GW (G₀W₀@r²SCAN) run on BiSiTe3 [No. 162] finished: calculated band-gap energy = 1.35 eV [expt.: BiSiTe3 (R-3): band gap 0.25 eV (infrared absorption edge)]
r²SCAN+rVV10 run on ZnScGaO4 [No. 95] finished: calculated band-gap energy = 3.89 eV
HSE06 run on Cs2Al2As2O7 [No. 44] finished: calculated band-gap energy = 4.85 eV
evGW0@r²SCAN run on MoCl6 [No. 162] finished: calculated band-gap energy = 2.93 eV
PBEsol run on Ag3Al, (11-20) film, around 9 angstroms thick, outermost silver swapped out for magnesium finished: calculated band-gap energy = 0.00 eV
r²SCAN+U+rVV10 run on YVI5 [No. 147] finished: calculated band-gap energy = 2.25 eV
HSE06 run on GaHCl2 [C2/c] finished: calculated band-gap energy = 6.19 eV
HISS+SOC run on Ta2VC2 [No. 166] finished: calculated band-gap energy = 0.00 eV